Q: What does DFT (r2SCAN) give for In3Ga2Al2As7 (R3m, no. 160)?
A: The wavenumber of the lowest-lying optical phonon at the Brillouin zone centre (negative if imaginary) is 30.57 cm-1.

Q: What does DFT (r2SCAN) give for Cu3O (P6322) (on the lattice of Cu3N)?
A: The wavenumber of the lowest-lying optical phonon at the Brillouin zone centre (negative if imaginary) is 71.95 cm-1.

Task: estimate the PET-MAD-S 1.6 (machine-learned potential) result for TiMoGeC3 (P3m1) (+0.8% biaxial strain in the (0001) plane).
Answer: wavenumber of the lowest-lying optical phonon at the Brillouin zone centre (negative if imaginary) 52.23 cm-1

Task: estimate the DFT-PBEsol result for Tl4As3Bi (P-43m).
Answer: wavenumber of the lowest-lying optical phonon at the Brillouin zone centre (negative if imaginary) 16.64 cm-1

Task: estimate the MACE-MPA-0 (machine-learned potential) result for Ba2MgO3 (P-3m1).
Answer: wavenumber of the lowest-lying optical phonon at the Brillouin zone centre (negative if imaginary) -98.67 cm-1

Q: What does DFT-PBEsol give for ZrCuAl2 (P4/mmm, no. 123)?
A: The wavenumber of the lowest-lying optical phonon at the Brillouin zone centre (negative if imaginary) is 115.2 cm-1.

Task: estimate the MACE-MPA-0 (machine-learned potential) result for Sc3Li2Zn (P4/mmm, no. 123).
Answer: wavenumber of the lowest-lying optical phonon at the Brillouin zone centre (negative if imaginary) 86.24 cm-1

Q: What does DFT (r2SCAN) give for CuAuSn (I4/mmm, no. 139) (+1% biaxial strain in the (001) plane)?
A: The wavenumber of the lowest-lying optical phonon at the Brillouin zone centre (negative if imaginary) is 22.00 cm-1.

Q: What does DFT (r2SCAN) give for chalcopyrite zinc tin phosphide (I-42d, no. 122) (+1.5% uniaxial strain along [110])?
A: The wavenumber of the lowest-lying optical phonon at the Brillouin zone centre (negative if imaginary) is 86.60 cm-1, the mean κ_lat (T = 300 K) is 35.09 W/m·K, the phonon thermal conductivity perpendicular to the c-axis at 300 K is 34.63 W/m·K, the κL,c(300 K) is 36.00 W/m·K and the isotropic average of the lattice thermal conductivity tensor at 300 K in the absence of isotopic disorder is 40.02 W/m·K.
Experimentally, unstrained ZnSnP2 (I-42d) has a thermal conductivity of 4.2 W/(m K) (polycrystal, 300 K, flash thermal diffusivity).

Task: estimate the DFT (r2SCAN) result for Hf3As4 (I-43d, no. 220).
Answer: wavenumber of the lowest-lying optical phonon at the Brillouin zone centre (negative if imaginary) 58.38 cm-1

Q: What does HSE06+D3(BJ) give for Ta3S2 (I4/mmm, no. 139) (remark: doubtful: this method may have relaxed the cell to another structure than the given one)?
A: The wavenumber of the lowest-lying optical phonon at the Brillouin zone centre (negative if imaginary) is 83.58 cm-1.

Task: estimate the DFT-PBEsol result for CdHgS2 (R3m) (at 1.5 GPa).
Answer: wavenumber of the lowest-lying optical phonon at the Brillouin zone centre (negative if imaginary) 20.90 cm-1